First-principles data

At the PBEsol level, ilmenite-type cadmium metastannate (pressure: 6 GPa) shows a volume of 12.5 Å³/atom.
Experiment gives Ge3N4 (P63/m) a = 8.038, c = 3.074 Å (powder). At the HSE06 level, β-germanium(IV) nitride shows a lattice constant a of 8.035 Å and a lattice constant c of 3.079 Å.
According to r2SCAN+rVV10, Rb4Zn7As7 [Cmcm] has a states at the Fermi level of 0.098 per eV per atom.
At the r²SCAN level, GaNiRhV [No. 119] shows a quadrupole coupling size (Ga) of 10.3 MHz and a highest NQR line (Ga) of 5.13 MHz.
At the r²SCAN level, As₂LiNbO₇ [No. 1] shows a formation energy of -1.95 eV/atom.
According to r2SCAN+rVV10, Br₅KTh [No. 63] has a calculated least direct gap with spin-orbit coupling of 3.50 eV.
According to r²SCAN, the (101) surface of K₄O₅Pb [No. 2] has a surface energy of 0.33 J/m2.
According to r²SCAN, AsCa₃P₂Pd₂ [No. 63] has a shear modulus of 41 GPa and a Young's modulus of 104 GPa.
According to HSE06, interstitial N in Zr2N2Se [P63/mmc] has a transition level above valence band (+1/0) of 0.24 eV, a transition level below conduction band (+1/0) of 0.91 eV, a transition level above valence band (0/-1) of 0.61 eV, a transition level below conduction band (0/-1) of 0.54 eV, a transition level above valence band (-1/-3) of 1.07 eV and a transition level below conduction band (-1/-3) of 0.08 eV.
According to r²SCAN, Co₈Fe₄GaSi₃ [No. 166] has a shear modulus of 120 GPa, a Young's modulus of 306 GPa, a Poisson ratio of 0.28, a density of 7.96 g/cm³, a hydrostatic bulk modulus of 228 GPa and a universal anisotropy index of 0.60.
At the r²SCAN level, C₂Hf₄InSe [No. 187] (remark: metallic, and in good metals electrons carry most of the heat) shows an electronic thermal conductivity by Wiedemann Franz at 300 K of 48 W/(m K), a bulk over shear modulus of 1.36, a longitudinal sound speed of 5.09 km/s, a transverse sound speed of 3.10 km/s, a mean sound speed of 3.42 km/s, a Debye temperature of 399 K and a minimum lattice thermal conductivity of 0.96 W/(m K).
At the r2SCAN with HSE06 band edges level, O vacancy in Bi10Mo3O24 [C2] (site 4c at 0.11 0.76 0.42) (remark: further charges may be stable) shows a transition level above valence band (+2/+1) of 2.77 eV, a transition level below conduction band (+2/+1) of 1.05 eV, a transition level above valence band (+1/0) of 2.91 eV, a transition level below conduction band (+1/0) of 0.91 eV, a transition level above valence band (0/-1) of 3.17 eV and a transition level below conduction band (0/-1) of 0.65 eV.